First-principles data

Mo₄O₁₁ (P1) by r2SCAN+U → atomic volume 15.5 A^3/atom; vs measured: Mo4O11 (Pna21): volume 15.03 Å³/atom (diffraction)
Ni5GaAs (P4/mmm) by PBEsol → atomic volume 11.8 A^3/atom
LiBiSnCl6 (P-31c) by r2SCAN+rVV10 → atomic volume 26.6 A^3/atom
MgGaAlS3Se (Cm) by r2SCAN → atomic volume 22.9 A^3/atom
rhombohedral barium bismuthate, -1% uniaxial strain along [0001] by PBEsol → atomic volume 16.3 A^3/atom; vs measured: unstrained BaBiO3 (R-3): volume 16.58 Å³/atom (diffraction)
Fe₃RuRh₆ (P2₁/m) by r2SCAN → atomic volume 13.4 A^3/atom
LaYSi₂ (Amm2) by r2SCAN → atomic volume 23.9 A^3/atom
B2 ruthenium aluminide (Pm3̄m) by r2SCAN → atomic volume 13.2 A^3/atom; vs measured: volume 13.39 Å³/atom (diffraction)
LaMgMnSi₂ (I4̄m2) by r2SCAN → atomic volume 20.0 A^3/atom
RaBiO₃ (Pm3̄m) by r2SCAN+rVV10 → atomic volume 16.9 A^3/atom
Zr₃Se₄ (Cmmm) by r2SCAN → atomic volume 22.4 A^3/atom
Y₈Si₅C (I4̄), +2.4% biaxial strain in the (001) plane by HSEsol → atomic volume 23.5 A^3/atom
In₄NP₂As (Cm) by PBE0 → atomic volume 23.3 A^3/atom
TiV2B2 (P4/mbm) by r2SCAN → atomic volume 10.3 A^3/atom
BaAgGe (Imm2) by r2SCAN → atomic volume 26.5 A^3/atom
hawleyite (cadmium sulphide) by AFQMC → atomic volume 24.9 A^3/atom; vs measured: volume 24.81 Å³/atom (diffraction)
BaRh2P2 (I4/mmm) by PBEsol → atomic volume 19.2 A^3/atom
FrHgAmSe₃ (Cmcm) by r2SCAN+rVV10 → atomic volume 32.4 A^3/atom
ordered Ga₁.₅Al₀.₅O₃ (P1̄) by r2SCAN → atomic volume 10.2 A^3/atom
KGeP (P6₃mc) by PBEsol → atomic volume 24.5 A^3/atom
VGaS₂ (R3̄m) by PET-OMAD-S (machine-learned potential) → atomic volume 17.0 A^3/atom
Fr₂PuO₃ (Cmc2₁) by r2SCAN+rVV10 → atomic volume 24.3 A^3/atom
W₂IrPt (P4/mmm) by r2SCAN+SOC → atomic volume 15.1 A^3/atom
CdHg₂Zn₂Se₅ (R3m) by SevenNet-l3i5 (machine-learned potential) → atomic volume 27.7 A^3/atom
BaCaZnAs₂ (Cmc2₁) by PBEsol → atomic volume 25.8 A^3/atom
NaLiCa2Br6 (R3) by PET-OMat-S (machine-learned potential) → atomic volume 30.4 A^3/atom
BaZnSbI (R-3m) by r2SCAN+rVV10 → atomic volume 35.9 A^3/atom
LiMoN₂ (P6₃/mmc) by r2SCAN → atomic volume 9.5 A^3/atom
ordered Ge₀.₇₅Si₀.₂₅ (P4̄m2), -1.5% uniaxial strain along [001] by GFN1-xTB (tight binding) → atomic volume 23.6 A^3/atom
C₆H₈F₅NS (P1̄) by r2SCAN+rVV10 → atomic volume 9.7 A^3/atom; vs measured: volume 10.81 Å³/atom (153 K, diffraction)
Li₄CeSc₃S₈ (R3̄m) by r2SCAN → atomic volume 19.1 A^3/atom
Cu₂GeTe₀.₇₃₃Se₂.₂₆₇ (Imm2), configurationally random alloy by r2SCAN+rVV10 → atomic volume 22.4 A^3/atom